Crystal & Space group & System & Theory & Volume [Å³ per atom] & expt. \\
\hline
GaAl3B5 & No. 164 & - & r2SCAN & 9.9 & - \\
Mg2Sc6O & No. 225 & - & MACE-MPA-0 (machine-learned potential) & 21.1 & - \\
BiIn2Te4 & No. 126 & - & r²SCAN+rVV10 & 36.1 & - \\
LaYSc2Co & No. 123 & - & r2SCAN & 26.5 & - \\
ScInO3 & No. 148 & - & r2SCAN & 12.2 & - \\
Zr2TiHfN4 & No. 156 & - & PET-OMat-S (machine-learned potential) & 11.4 & - \\
Ba2LaCu4Au & R-3m & - & r2SCAN & 25.9 & - \\
InAl3P2SbAs & No. 38 & - & HISS+SOC & 24.1 & - \\
Heusler VFe2Al & - & (001) in-plane biaxial strain of +0.5% & LDA & 10.9 & - \\
BeCd4Se3Te2 & Imm2 & at 2 GPa & PET-OMat-S (machine-learned potential) & 28.3 & - \\
Hf3Cu4Sn4 & No. 121 & - & r2SCAN & 20.8 & - \\
Ba3Zn2Sb4 & No. 12 & - & r2SCAN & 33.7 & - \\
Cd3ZnSe4 & R3m & at 2 GPa & PET-OMat-S+D3(BJ) (machine-learned potential) & 26.2 & - \\
Pa2PI2 & P-3m1 & - & r²SCAN+rVV10 & 30.3 & - \\
IrCuAl4 & No. 12 & - & r2SCAN & 14.1 & - \\
NiPa4O10 & No. 2 & - & r²SCAN+U & 12.9 & - \\
In3P2 & R-3m & - & r2SCAN & 22.4 & - \\
TbBr & No. 166 & - & optB86b-vdW & 30.1 & - \\
ZrAg5 & No. 65 & - & HSE06 & 18.5 & - \\
FeNi5Cu2 & No. 139 & - & r2SCAN & 10.9 & - \\
1T-SnSe2 & - & - & HSE06+D3 & 24.6 & volume 25.74 Å³/atom (diffraction) \\
Sr8PtAu2N & No. 10 & - & r2SCAN & 36.3 & - \\
Cu6Au3Ga & No. 11 & - & r2SCAN & 13.7 & - \\
PuSi2 & No. 65 & - & PBEsol & 17.7 & PuSi2 (I41/amd): volume 17.99 Å³/atom (diffraction) \\
Ga2O3 & No. 160 & - & r2SCAN & 10.2 & Ga2O3 (C2/m): volume 10.44 Å³/atom (273 K, diffraction) \\
C17H13NO2 & P21 & - & r²SCAN+rVV10 & 8.8 & - \\
Sc4Ni2RuIn & No. 166 & - & r2SCAN & 17.6 & - \\
Ba3ZnSe4 & No. 167 & - & MACE-MPA-0 (machine-learned potential) & 33.3 & - \\
Al2(Se2O5)(SeO3)2 & No. 7 & - & r2SCAN & 13.3 & - \\
KRaAsS4 & No. 11 & - & r²SCAN+rVV10 & 29.4 & - \\
AgInSe2 & No. 123 & - & PBEsol & 21.7 & AgInSe2 (I-42d): volume 27.27 Å³/atom (diffraction) \\
Al4P3Sb & Amm2 & +1% uniaxial strain along [100] & GFN1-xTB (tight binding) & 22.2 & - \\